Calculated properties

At the MACE-MPA-0+D3(BJ) (machine-learned potential) level, AgSeSTaO7 in Ama2 shows a cell volume per atom of 14 Å³/atom.
At the r2SCAN level, the potassium zirconium osmium oxide K2ZrOsO6 in Fm-3m, no. 225 shows a cell volume per atom of 13 Å³/atom.
At the r2SCAN level, the potassium silver lead fluoride KAgPbF6 in P312, no. 149 shows a cell volume per atom of 19 Å³/atom.
At the r2SCAN+U level, the copper platinum oxide CuPtO4 in P21/c, no. 14 shows a cell volume per atom of 10 Å³/atom.
According to r2SCAN, LaScTeO6 in P-31c, no. 163 has a cell volume per atom of 14 Å³/atom.
At the PET-OMat-S (machine-learned potential) level, intermetallic Y4HfRh5 in P4/mmm, no. 123 ([001] axis strained uniaxially by +1.5%) shows a cell volume per atom of 20 Å³/atom.
At the PET-OMat-S (machine-learned potential) level, TiWCo6 in Fm-3m shows a cell volume per atom of 11 Å³/atom.
According to r2SCAN+SOC, Sc2PtGa3 in P3m1 has a cell volume per atom of 18 Å³/atom.
At the BEEF-vdW level, intermetallic Ti3NbPd2 in P4/mmm, no. 123 shows a cell volume per atom of 17 Å³/atom.
At the r2SCAN level, the platinum tin antimonide Pt9SnSb2 in P2/m, no. 10 shows a cell volume per atom of 17 Å³/atom.
According to r2SCAN, a randomly substituted solid solution of Co0.5Mo1.5B in I4/mcm, no. 140 has a cell volume per atom of 11 Å³/atom.
At the r2SCAN level, TaNbVRu in F-43m shows a cell volume per atom of 16 Å³/atom.
At the r2SCAN level, the cadmium zinc oxide CdZn5O6 in P31m, no. 157 shows a cell volume per atom of 12 Å³/atom.
At the PBEsol level, intermetallic GdNi in Cmcm, no. 63 shows a cell volume per atom of 19 Å³/atom. When it is measured, the volume is 20.66 Å³/atom (diffraction).
According to r2SCAN, the silver gallium zirconium oxide AgGa2ZrO6 in P2/c, no. 13 has a cell volume per atom of 11 Å³/atom.
According to WC, the lanthanum platinum silicide LaPtSi in I41md, no. 109 has a cell volume per atom of 22 Å³/atom.
According to r2SCAN, a randomly substituted solid solution of Fe0.125Nb1.875O5 in C2/c, no. 15 has a cell volume per atom of 12 Å³/atom.
According to r2SCAN, the potassium nickel sulfide KNi2S3 in R-3m, no. 166 has a cell volume per atom of 20 Å³/atom.
According to r2SCAN+U, the lithium gallium uranium bromide LiGaUBr6 in P-31c, no. 163 has a cell volume per atom of 33 Å³/atom.
At the HSE06+D3 level, RhAlBr6 in C2 shows a cell volume per atom of 27 Å³/atom.
At the r2SCAN level, the zirconium chromium silicide Zr2Cr4Si5 in Ibam, no. 72 shows a cell volume per atom of 14 Å³/atom. In the lab, it shows a volume of 13.99 Å³/atom (diffraction).
According to r2SCANh, wurtzite cadmium selenide in P63mc, no. 186 has a cell volume per atom of 29 Å³/atom. In experiments on it, the volume is 28.05 Å³/atom (diffraction).
At the PBEsol level, Hf6Ga2C in P4/mmm shows a cell volume per atom of 18 Å³/atom.
At the HSE12 level, the rubidium sodium scandium telluride RbNa2Sc3Te6 in Cm, no. 8 shows a cell volume per atom of 31 Å³/atom.
At the PET-OMAD-S (machine-learned potential) level, CaMg2NP in P4/mmm, no. 123 shows a cell volume per atom of 16 Å³/atom.
At the r2SCAN level, Ba2Sc2(B2O5)(BO3)2 in C2/c, no. 15 shows a cell volume per atom of 12 Å³/atom. When Ba2Sc2(B2O5)(BO3)2 (C2/c) is measured, the volume is 12.30 Å³/atom (diffraction).
At the r2SCAN level, intermetallic WPt2 in I4/mmm, no. 139 shows a cell volume per atom of 15 Å³/atom.
According to r2SCAN, intermetallic Hf8In in I4/mmm, no. 139 has a cell volume per atom of 22 Å³/atom.
At the SevenNet-l3i5 (machine-learned potential) level, intermetallic SrMnBi2 in I-4m2, no. 119 (pressurized to 6 GPa) shows a cell volume per atom of 26 Å³/atom. Experiment gives SrMnBi2 (I4/mmm) at ambient pressure a volume of 30.32 Å³/atom (diffraction).
At the r2SCAN level, BaHfAl in Pmmm shows a cell volume per atom of 35 Å³/atom.
According to r2SCAN, the lithium tin oxide Li4Sn3O8 in R-3m, no. 166 has a cell volume per atom of 11 Å³/atom.
According to HSE06, NaLiTlPO4 in I-4 has a cell volume per atom of 13 Å³/atom.